Computed values

crystal & space group & case & measured & functional & result \\
\hline
triclinic C6H12N2O7Te & P-1 & - & - & r2SCAN+rVV10 & electron density-of-states effective mass 2.9 m₀; effective density of states at the conduction band edge at 300 K 1.2e+20 cm^-3; CB1–CB2 separation 0.69 eV; hole effective mass 4.5 m₀; m_dh* 4.6 m₀; effective density of states in the valence band at 300 K 2.5e+20 cm^-3 \\
monoclinic Sr2Cu2Zn & C2/m & - & - & HSE06 & bulk modulus B 30 GPa \\
trigonal V2CrRuN4 & P3m1 & - & - & LAK & DOS near E_F (about ±0.2 eV) 0.587 states/eV per atom \\
tetragonal Sr2B2SiO7 & P-42_1m & - & - & r²SCAN & formation energy -3.05 eV atom⁻¹ \\
LaRuCuGa2 & P4/nmm & - & - & r²SCAN & ε″ (interband, 3 eV) 11; ε″ (interband, 5 eV) 6.9 \\
orthorhombic Bi4O4I3Cl & Amm2 & - & - & r2SCAN+rVV10 & monolayer thickness excluding van der Waals radii 6.21 angstrom; interlayer distance in the bulk crystal 9.00 angstrom; shortest interatomic distance between layers 4.03 angstrom \\
orthorhombic Mn2O3F & Amm2 & at 600 K & - & r2SCAN+U & median phonon group velocity (heat-carrying modes, minimum-κ direction) 2.1 km/s; median lifetime of heat-carrying phonons along the direction of lowest thermal conductivity 4.3 ps \\
rhombohedral Sc8P3NSe4 & R-3m & - & - & r²SCAN & Sc 3d orbital occupancy per atom 1.8; band center ε_3d − E_F of occupied Sc states -3.18 eV; P 3p orbital occupancy per atom 4.1; band center ε_3p − E_F of occupied P states -3.59 eV; N 2p orbital occupancy per atom 4.3; band center ε_2p − E_F of occupied N states -3.97 eV \\
α-CO & P213 & at 1 GPa & CO (P213): refractive index = 1.3 (film, at 632.8 nm, 20 K, laser interferometry) & HSE06+BSE & ground-state direct-exciton binding energy 3.911 eV; energy of the lowest optically active exciton 3.881 eV; 589 nm refractive index with excitonic contributions included 1.547 \\
trigonal CsLiNbCl6 & P-31c & - & - & r2SCAN+rVV10 & average volume per atom 30.8 A^3/atom \\
monoclinic LaIn2BiTe4 & P2/m & - & - & BEEF-vdW & average volume per atom 37.9 A^3/atom \\
triclinic tungsten oxytetrafluoride (WOF4) & P-1 & - & WOF4 (C2/m): formation enthalpy = -1394.4 kJ/mol, or -2.4087 eV/atom (298.15 K) & PET-OMATPES (a learned potential that was trained on r2SCAN), at its own relaxed structure and not DFT's & formation energy -2.70 eV atom⁻¹ \\
monoclinic RbCrUO6(NO3) & P2_1/c & - & - & HSE06 & calculated electronic band gap 3.94 eV \\
orthorhombic Rb3Mn2Cl4F3 & Imm2 & - & - & r2SCAN+U & site-averaged Mn spin moment (incl. induced contributions) 5 Bohr magnetons \\
TiMo & Pmmn & - & - & r²SCAN & average volume per atom 16.1 A^3/atom \\
rock-salt InP & Fm-3m & - & - & r²SCAN & ratio of absorption cross-section to particle volume for a small sphere suspended in water at wavelengths of 400 to 700 nm 5.1 μm²/μm³; ratio of absorption cross-section to particle volume for a small sphere suspended in water at wavelengths of 700 to 1350 nm 12 μm²/μm³ \\